Gd5Si3 (space group P63/mcm) by BEEF-vdW -> spin contribution to the Gd magnetic moment 7.17 μB
gadolinium boride GdB6 (space group Pm-3m) by DFT (LDA) -> spin contribution to the Gd magnetic moment 6.75 μB [lab value: ordered moment 6.9 μB (for Gd, by neutron diffraction)]